Calculated properties

| Compound | Space group | Case | expt. | Functional | Remark | Enthalpy of formation [eV atom⁻¹] |
|---|---|---|---|---|---|---|
| Ba₅V₂.₅Co₂.₅O₁₄ | C2/m | random alloy | - | r2SCAN+U | - | -2.53 |
| Sn3Pb2Si3 | P3m1 | - | - | HSE06 | - | 0.29 |
| tetragonal Al₄Ru₃Fe | P4/mmm | - | - | HSE06 | - | -0.72 |
| orthorhombic Co₂Fe₂SrBaP₄ | C222 | (1,1) superlattice | - | HSE06 | - | -0.52 |
| monoclinic Bi₂La₄SbP | P2/m | - | - | r2SCAN+rVV10 | - | -1.45 |
| orthorhombic CaB₂C₁₄ | Cmmm | - | - | r²SCAN | - | -0.10 |
| Y2CoAg | P4/mmm | - | - | r²SCAN | doubtful: it includes the strain energy of another functional's geometry | -0.24 |
| tetragonal Sn₂Sc₂Mg | P4/mbm | - | - | LDA | doubtful: it includes the strain energy of another functional's geometry | -0.54 |
| hexagonal MoW₁₂Ta₃N₂₄ | P6₃/mcm | - | - | r²SCAN | - | -0.70 |
| BaSrAu2Si2 | P-6m2 | 1 + 1 superlattice | - | HSE06 | doubtful: it includes the strain energy of another functional's geometry | -0.58 |
| Mn2Pd7Sn3 | I4/mmm | - | - | r²SCAN | - | -0.51 |
| orthorhombic Zn₃Ce₂Ge₆ | Cmcm | - | - | r²SCAN | - | -0.45 |
| orthorhombic AuCu₂Pd | Pmmn | - | - | r²SCAN | - | -0.13 |
| Y2Fe2Co15 | R-3m | - | - | r²SCAN | - | -0.09 |
| dioptase (CuSiO₃·H₂O) | - | - | formation enthalpy = -324.8 kcal/mol for CuSiO3(H2O) (dioptase) | r2SCAN+rVV10 | - | -1.73 |
| 2H-MoSe₂ | P6₃/mmc | - | formation enthalpy = -234.2 kJ/mol (powder, 298.15 K, fluorine-combustion calorimetry) | r²SCAN | - | -0.75 |